DFT-r2SCAN predicts that Na2S2O3 [P21/c] has a hole mass (at 15° from a) of 7.3 m_e and a hole mass (at 15° from the normal to the ab plane) of 38 m_e.
r2SCAN+rVV10 gives Ag$_{2}$SrTeSe [P3m1] (remark: without LO-TO splitting) a top optical phonon of 153 cm⁻¹.
DFT-r2SCAN gives ordered MgIn$_{0.5}$Ga$_{1.5}$ [C2/c] a permittivity at 633 nm (ε1) of -43 and a permittivity at 633 nm (ε2) of 22.
DFT-r2SCAN predicts that CuCoLa$_{2}$ [Amm2] has an electrons per atom (filled shells, Cu 3d) of 9.7 and a band centre from the Fermi level (filled shells, Cu 3d) of -3.30 eV.
DFT-HSE06 predicts that IrMnO$_{4}$ [Pnc2] has a theoretical least direct gap of 0.57 eV.
DFT-r2SCAN predicts that the (210) surface plane of PdB$_{2}$O$_{4}$ [I-42d] has a work function of 6.21 eV.
r2SCAN+rVV10 predicts that ThCaBr$_{6}$ [Pmma] has an electron mass within layers of 15 m_e, an electron density of states mass of 10 m_e, an effective density of conduction states at 300 K of 8.4e+20 per cm³, a distance to the next conduction band of 0.00 eV, a hole mass of 1.5 m_e and a hole mass within layers of 1.0 m_e.
DFT-PBEsol gives MgBaAsH [P4/nmm] an energy of formation of -0.84 eV per atom.
DFT-r2SCAN gives W migration by the interstitial mechanism in HfO2 [Pca21] (polar orthorhombic, charge +2) a migration barrier (along [1 0 0]) of 2.72 eV, a upper bound on the migration barrier (within the (0 1 0) plane) of 3.25 eV and a upper bound on the migration barrier (in all three dimensions) of 3.98 eV.
DFT-r2SCAN predicts that epsilon-ZrH$_{2}$ has a reflectance (450 nm) of 47 %, a reflectance (550 nm) of 52 %, a reflectance (633 nm) of 53 % and a reflectance (650 nm) of 53 %.
r2SCAN+rVV10 predicts that Nb$_{3}$Se$_{4}$(10-10) deposited on SnO$_{2}$(110) (remark: this method failed a lab check: work of separation) has a work of separation of 1.44 J/m².
r2SCAN+rVV10 gives UBa$_{2}$Tl$_{3}$Se$_{6}$ [C2/m] a mean Bader basin volume (Tl) of 33.4 Å³, a mean Bader basin volume (Ba) of 28.1 Å³, a mean Bader basin volume (U) of 20.0 Å³ and a mean Bader basin volume (Se) of 36.2 Å³.
DFT-r2SCAN gives Pt$_{3}$MnSr$_{2}$As$_{4}$ [P-4m2] a density of 9.19 g/cm³.
r2SCAN+rVV10 gives chalcopyrite SnCdAs$_{2}$ [I-42d] (at 600 K) a frequency below which heat is carried (50%) of 28 cm-1 and a frequency below which heat is carried (90%) of 79 cm-1.
rev-vdW-DF2 gives β-FeNaO$_{2}$ (remark: in its own antiferromagnetic order) a net moment of 0.00 μB per atom. In experiments on FeNaO2 (R-3m), the saturation moment per atom is 1.25 μB (in a saturating field, pulsed-field magnetization to 25 T).
r2SCAN+rVV10 gives V$_{3}$Ti$_{2}$P$_{5}$ [P6$_{3}$/mmc] a net moment of 0.00 μB per atom.